1. orthorhombic CsPbCl3 in Pnma: r2SCAN+rVV10 constant-volume heat capacity at 50 K 76.5 J/(mol K), constant-volume heat capacity at 100 K 105.5 J/(mol K), constant-volume heat capacity at 200 K 119.0 J/(mol K), constant-volume heat capacity at 298 K 122.0 J/(mol K), constant-volume heat capacity at 600 K 124.0 J/(mol K), constant-volume heat capacity at 1000 K 124.5 J/(mol K); vs experiment: heat capacity = 121.4 J/(mol K) (298 K, pulse transient)
2. Ir2LaB2 in Fddd, #70: r2SCAN meta-GGA constant-volume heat capacity at 50 K 31.0 J/(mol K), constant-volume heat capacity at 100 K 60.5 J/(mol K), constant-volume heat capacity at 200 K 88.5 J/(mol K), constant-volume heat capacity at 298 K 103.0 J/(mol K), constant-volume heat capacity at 600 K 118.0 J/(mol K), constant-volume heat capacity at 1000 K 122.0 J/(mol K)
3. orthorhombic silver(I) chromate (Ag2CrO4): r2SCAN meta-GGA constant-volume heat capacity at 50 K 51.8 J/(mol K), constant-volume heat capacity at 100 K 85.4 J/(mol K), constant-volume heat capacity at 200 K 120.4 J/(mol K), constant-volume heat capacity at 298 K 138.6 J/(mol K), constant-volume heat capacity at 600 K 161.7 J/(mol K), constant-volume heat capacity at 1000 K 169.4 J/(mol K); vs experiment: heat capacity = 142.3 J/(mol K) (298.15 K, evaluated compilation)
4. LiY2Ti2O5S2 in Immm: r2SCAN meta-GGA constant-volume heat capacity at 50 K 31 J/(mol K), constant-volume heat capacity at 100 K 102 J/(mol K), constant-volume heat capacity at 200 K 199 J/(mol K), constant-volume heat capacity at 298 K 244 J/(mol K), constant-volume heat capacity at 600 K 283 J/(mol K), constant-volume heat capacity at 1000 K 293 J/(mol K)
5. Ba2Co(OH)6 in P21/c: r2SCAN+U constant-volume heat capacity at 50 K 51 J/(mol K), constant-volume heat capacity at 100 K 118 J/(mol K), constant-volume heat capacity at 200 K 198 J/(mol K), constant-volume heat capacity at 298 K 242 J/(mol K), constant-volume heat capacity at 600 K 297 J/(mol K), constant-volume heat capacity at 1000 K 321 J/(mol K)
6. Y6AsO12 in R-3, #148: r2SCAN meta-GGA constant-volume heat capacity at 50 K 49 J/(mol K), constant-volume heat capacity at 100 K 154 J/(mol K), constant-volume heat capacity at 200 K 306 J/(mol K), constant-volume heat capacity at 298 K 378 J/(mol K), constant-volume heat capacity at 600 K 446 J/(mol K), constant-volume heat capacity at 1000 K 464 J/(mol K)
7. Pb2CO3F2 in Pbcn, #60: r2SCAN meta-GGA constant-volume heat capacity at 50 K 57.6 J/(mol K), constant-volume heat capacity at 100 K 103.2 J/(mol K), constant-volume heat capacity at 200 K 137.6 J/(mol K), constant-volume heat capacity at 298 K 153.6 J/(mol K), constant-volume heat capacity at 600 K 179.2 J/(mol K), constant-volume heat capacity at 1000 K 190.4 J/(mol K)
8. Mg2CaF6 in C2/m, #12: r2SCAN meta-GGA constant-volume heat capacity at 50 K 27.0 J/(mol K), constant-volume heat capacity at 100 K 80.1 J/(mol K), constant-volume heat capacity at 200 K 153.0 J/(mol K), constant-volume heat capacity at 298 K 185.4 J/(mol K), constant-volume heat capacity at 600 K 213.3 J/(mol K), constant-volume heat capacity at 1000 K 220.5 J/(mol K)
9. Mn2CaPN in Cmcm, #63: r2SCAN meta-GGA constant-volume heat capacity at 50 K 14.0 J/(mol K), constant-volume heat capacity at 100 K 51.0 J/(mol K), constant-volume heat capacity at 200 K 91.5 J/(mol K), constant-volume heat capacity at 298 K 106.5 J/(mol K), constant-volume heat capacity at 600 K 119.5 J/(mol K), constant-volume heat capacity at 1000 K 122.5 J/(mol K)
10. Zn2NBr in Pna21, #33: r2SCAN meta-GGA constant-volume heat capacity at 50 K 36.8 J/(mol K), constant-volume heat capacity at 100 K 58.4 J/(mol K), constant-volume heat capacity at 200 K 74.8 J/(mol K), constant-volume heat capacity at 298 K 84.0 J/(mol K), constant-volume heat capacity at 600 K 94.8 J/(mol K), constant-volume heat capacity at 1000 K 98.0 J/(mol K)
11. Ag3GeP7 in P21/m, #11: r2SCAN meta-GGA constant-volume heat capacity at 50 K 68 J/(mol K), constant-volume heat capacity at 100 K 135 J/(mol K), constant-volume heat capacity at 200 K 210 J/(mol K), constant-volume heat capacity at 298 K 240 J/(mol K), constant-volume heat capacity at 600 K 265 J/(mol K), constant-volume heat capacity at 1000 K 271 J/(mol K)
12. disodium pentasulfide (Na2S5) in Pnma, #62: r2SCAN meta-GGA constant-volume heat capacity at 50 K 53.2 J/(mol K), constant-volume heat capacity at 100 K 102.9 J/(mol K), constant-volume heat capacity at 200 K 143.5 J/(mol K), constant-volume heat capacity at 298 K 158.2 J/(mol K), constant-volume heat capacity at 600 K 170.1 J/(mol K), constant-volume heat capacity at 1000 K 172.9 J/(mol K)